We ran PBEsol+DMFT on a (001)-oriented slab of Mn4Al3 (approx. thickness: 10 Å, orientation: {100} (parent cubic basis)) and found that its electronic heat capacity coefficient γ is 30.639 mJ/(mol K²).
When orthorhombic Co2Pt2NiAl5 in #38 is calculated with PBEsol+DMFT, the electronic heat capacity coefficient γ is 27.99 mJ/(mol K²).
We ran PBEsol+DMFT on cubic CaVO3 in #221 (lattice parameters set to SrVO3 values) and found that its electronic heat capacity coefficient γ is 7.985 mJ/(mol K²). When CaVO3 (Pnma) is measured, the Sommerfeld coefficient is 9.25 mJ/(mol K²) (below 20 K, by heat-pulse calorimetry, on a polycrystal).
When cubic Ti3Si in #223 is calculated with PBEsol+DMFT, the electronic heat capacity coefficient γ is 18.328 mJ/(mol K²).
We ran PBEsol+DMFT on rhombohedral ZrNbFe3Co in #160 (remark: not the ground state) and found that its electronic heat capacity coefficient γ is 36.750 mJ/(mol K²).
When rhombohedral PdAuSn in #160 is calculated with PBEsol+DMFT, the electronic heat capacity coefficient γ is 2.832 mJ/(mol K²).
We ran PBEsol+DMFT on orthorhombic MnCoB2 in #26 and found that its electronic heat capacity coefficient γ is 17.016 mJ/(mol K²).
We ran PBEsol+DMFT on monoclinic RuFeP2 in #11 (under biaxial strain of +1% in the (001) plane, other dimensions fixed) and found that its electronic heat capacity coefficient γ is 9.032 mJ/(mol K²).
We ran PBEsol+DMFT on an atomically thin sheet of monoclinic Ti2VSn2S10 in #12 (1 layer thick) and found that its electronic heat capacity coefficient γ is 42.64 mJ/(mol K²).
We ran PBEsol+DMFT on tetragonal V4Au in #87 and found that its electronic heat capacity coefficient γ is 18.450 mJ/(mol K²).
When orthorhombic LiMnN in #31 (lattice parameters set to LiFeN values) is calculated with PBEsol+DMFT, the electronic heat capacity coefficient γ is 19.155 mJ/(mol K²).
We ran PBEsol+DMFT on cubic WPd12 in #204 and found that its electronic heat capacity coefficient γ is 10.98 mJ/(mol K²).
We ran PBEsol+DMFT on monoclinic AgTiTe2 in #8 and found that its electronic heat capacity coefficient γ is 13.380 mJ/(mol K²).
When cubic Pd2AuSn in #225 is calculated with PBEsol+DMFT, the electronic heat capacity coefficient γ is 3.364 mJ/(mol K²).
We ran PBEsol+DMFT on Cu3Au-type VIr3 (at p = 2 GPa) and found that its electronic heat capacity coefficient γ is 5.300 mJ/(mol K²).
When cubic Cr3Co in #223 (under uniaxial strain of +1.6% in the [001] direction, other dimensions fixed) is calculated with PBEsol+DMFT, the electronic heat capacity coefficient γ is 27.540 mJ/(mol K²).
We ran PBEsol+DMFT on Ru5Al2In in Cmmm (on the lattice of Ni5Al2In) and found that its electronic heat capacity coefficient γ is 23.672 mJ/(mol K²).
We ran PBEsol+DMFT on rhombohedral NbB2 in #166 (lattice parameters set to MoB2 values) and found that its electronic heat capacity coefficient γ is 0.822 mJ/(mol K²). In the lab, NbB2 (P6/mmm) shows a Sommerfeld coefficient of 2.22 mJ/(mol K²) (roughly, below 10 K, by relaxation calorimetry, on a polycrystal).
When cubic In4Ni4BiSb3 in #215 is calculated with PBEsol+DMFT, the electronic heat capacity coefficient γ is 10.92 mJ/(mol K²).
When a (101)-oriented surface of VO2(R) (VO2) (4.8 Å thick film) is calculated with PBEsol+DMFT, the electronic heat capacity coefficient γ is 12.057 mJ/(mol K²).
We ran PBEsol+DMFT on trigonal Co3Pt2NiSi3 in #156 and found that its electronic heat capacity coefficient γ is 14.130 mJ/(mol K²).
We ran PBEsol+DMFT on tetragonal ordered LaNiSn0.5Si0.5As in #99 (+1% biaxial strain parallel to (001)) and found that its electronic heat capacity coefficient γ is 6.836 mJ/(mol K²).
We ran PBEsol+DMFT on monoclinic CoPtAl6 in #8 and found that its electronic heat capacity coefficient γ is 17.376 mJ/(mol K²).
When Mo2WAl in P4/mmm is calculated with PBEsol+DMFT, the electronic heat capacity coefficient γ is 10.128 mJ/(mol K²).
We ran PBEsol+DMFT on a (100)-oriented surface of orthorhombic LaFe2PN in #63 (5.6 Å thick film) and found that its electronic heat capacity coefficient γ is 26.910 mJ/(mol K²).
When trigonal TiAgAl3 in #156 is calculated with PBEsol+DMFT, the electronic heat capacity coefficient γ is 8.715 mJ/(mol K²).
We ran PBEsol+DMFT on WPtNi2 in I-4m2 and found that its electronic heat capacity coefficient γ is 7.016 mJ/(mol K²).
When cubic NbMoRuCo in #216 is calculated with PBEsol+DMFT, the electronic heat capacity coefficient γ is 18.776 mJ/(mol K²).
We ran PBEsol+DMFT on tetragonal ScNb4Fe5 in #123 (uniaxial strain ∥ [100]: +1.2%) and found that its electronic heat capacity coefficient γ is 66.18 mJ/(mol K²).
We ran PBEsol+DMFT on rhombohedral TiV2CrC4 in #160 and found that its electronic heat capacity coefficient γ is 11.592 mJ/(mol K²).
We ran PBEsol+DMFT on cubic MgTaRh2 in #225 and found that its electronic heat capacity coefficient γ is 7.892 mJ/(mol K²).
We ran PBEsol+DMFT on TiMo2 in Fd-3m and found that its electronic heat capacity coefficient γ is 4.395 mJ/(mol K²).